Computed values

| Formula | Symmetry | System | expt. | Method | Remark | Result |
|---|---|---|---|---|---|---|
| Zn4InGaO7 | P63/mmc | +2.4% biaxial strain in the (0001) plane, other dimensions held | - | DFT-r2SCAN | - | ε(0) 11.2 |
| Sc7Ru2Te2 | Imm2 | - | - | DFT-r2SCAN | - | Fermi-level density of states g(EF) in the presence of SOC 0.55 per eV per atom |
| monoclinic BaMn2FeSi2O9 | C2, no. 5 | - | - | r2SCAN+U | - | V/N 12.6 Å³ per atom |
| trigonal HfZrNi2Au2Al2 | P3m1, no. 156 | superlattice with a 1 + 1 repeat | - | DFT-r2SCAN | - | density ρ 10.62 g/cc; mean nearest-neighbour (NN) spacing 2.550 angstrom; length of lattice vector a 4.246 angstrom; c 8.366 angstrom; nearest-neighbor distance averaged over Zr atoms 2.542 angstrom; nearest-neighbor distance averaged over Hf atoms 2.511 angstrom |
| rhombohedral Y8SiSe4S3 | R-3m, no. 166 | - | - | DFT-r2SCAN | - | volume-normalized absorption cross section of a small nanosphere in water (400–700 nm) 32 μm²/μm³; volume-normalized absorption cross section of a small nanosphere in water (700–1350 nm) 12 μm²/μm³ |
| trigonal AcBiSnO6 | P-31c, no. 163 | - | - | r2SCAN shifted to the HSE06 gap | - | ordinary index no at 589 nm (E ⊥ c) 2.03; refractive index along the c axis at 589 nm 1.98 |
| monoclinic Fe3O2(PO4)2 | P2_1/c, no. 14 | evaluated at temperature T = 600 K | - | r2SCAN+U | - | median mean free path of heat carriers 9.7 nm; v_median of heat-carrying phonons 3.1 km/s; thermal-conductivity-weighted median phonon lifetime 2.4 ps |
| rhombohedral fluorine | R-3m, no. 166 | P = 2 GPa | - | HSE06+D3 | doubtful: two programs disagree under rVV10 | V/N 13.2 Å³ per atom |
| ZrPtZn2 | Cmcm | - | - | DFT-r2SCAN | - | Zr 4d orbital occupancy per atom 3.3; zirconium 4d band centre (filled states only, Fermi level at zero) -2.25 eV; Pt 5d orbital occupancy per atom 9.1; platinum 5d band centre (filled states only, Fermi level at zero) -3.74 eV; Zn 3d orbital occupancy per atom 9.9; zinc 3d band centre (filled states only, Fermi level at zero) -7.39 eV |
| hexagonal TiNbSnB | P-6m2, no. 187 | - | - | DFT-r2SCAN | - | lightness (L*) 76; a* -3; b* coordinate in CIELAB colour space 0.00; C*ab 3 |
| tetragonal TaZnAl2 | I4/mmm, no. 139 | - | - | DFT-HSE06 | - | V/N 15.8 Å³ per atom |
| triclinic Ba3Al4O9 | P-1, no. 2 | H interstitial defect (H_i) | - | r2SCAN with HSE06 band edges | - | transition level ε(+/-) measured from the VBM 3.56 eV; transition level ε(+/-) measured down from the CBM 1.85 eV |
| amorphous Hf93Zr7 oxide | - | - | - | r2SCAN+rVV10 | a learned potential made the glass | site-averaged Hf Born charge 5.00 e; site-averaged O Born charge -2.51 e; site-averaged Zr Born charge 5.09 e |
| Cd3TeS2 | Fdd2 | S on Cd's site, site 16b at 0.02 0.08 0.51 | - | r2SCAN+rVV10 with HSE06 band edges | further charges may be stable | unpaired electron number in the q = +2 state 0.00; unpaired electron number in the q = +1 state 1; unpaired electron number in the q = 0 state 0.00; unpaired electron number in the q = -1 state 1; unpaired electron number in the q = -2 state 0.00 |
| monoclinic KHC5O4S2 | P2_1/c, no. 14 | - | - | r2SCAN+rVV10 | - | average partial charge on potassium by Bader partitioning 0.89 e; average partial charge on hydrogen by Bader partitioning 0.66 e; average partial charge on carbon by Bader partitioning 0.58 e; average partial charge on oxygen by Bader partitioning -1.26 e; average partial charge on sulfur by Bader partitioning 0.28 e |
| cubic HgCd3Te4 | P-43m, no. 215 | Cd self-interstitial (Cd_i) | - | DFT-HSE06 | - | transition level ε(2+/+) measured from the VBM 1.09 eV; transition level ε(2+/+) measured down from the CBM 0.03 eV; transition level ε(+/0) measured from the VBM 1.12 eV; transition level ε(+/0) measured down from the CBM 0.00 eV |
| trigonal La3Te2S | P-3m1, no. 164 | P = 4 GPa | - | DFT-r2SCAN | doubtful: two programs disagree under PBEsol | ħω_p (directional average) 3.922 eV; bare c-axis plasma frequency ωp,c 4.218 eV |
| orthorhombic CoWO3F2 | Cmcm, no. 63 | - | - | r2SCAN+U | - | Co-projected spin moment magnitude from a calculation with spin-orbit coupling 2.59 μ_B |
| tetragonal ErAsO4 | I4_1/a, no. 88 | in the GdAsO4 lattice | - | DFT-HSE06 | - | highest spin magnetic moment among all atomic sites 2.960 μ_B |
| trigonal Ca2LaSb2 | P-3m1, no. 164 | - | - | r2SCAN+rVV10 | - | V/N 34.0 Å³ per atom |
| C10H28Cl4P4Si | P-1 | - | - | r2SCAN+rVV10 shifted to the HSE06 gap | - | direct-transition absorption onset at α = 1 × 10⁴ cm⁻¹ 4.71 eV; theoretical absorption threshold measured from the band-gap energy 0.18 eV; direct-transition absorption onset at α = 10 × 10⁴ cm⁻¹ 5.74 eV; optical absorption coefficient for vertical transitions at a wavelength of 589 nm 0.00 per μm; limiting efficiency of a 0.5-micrometre-thick solar cell based on the direct absorption spectrum 0.0 % |
| orthorhombic Y2Ag | Pnma, no. 62 | - | - | DFT-r2SCAN | - | EFG Vzz (Ag) -7.52 ×10²¹ V/m²; ηQ(Ag) 0.47 |
| LiAlSi2O6 | C2/c | - | a = 5.22, b = 8.395, c = 9.099 Å (monoclinic pyroxene (alpha-spodumene), single crystal, 294 K, I2/a setting, single-crystal X-ray diffraction, on the paper's own axes) | DFT-PBE | - | length of lattice vector a 9.633 angstrom; cell length b 8.473 angstrom; c 5.274 angstrom; β 110.70 ° |
| monoclinic AgTaBr6 | C2/m, no. 12 | - | - | r2SCAN+rVV10 | - | ΔHf -0.85 eV/atom |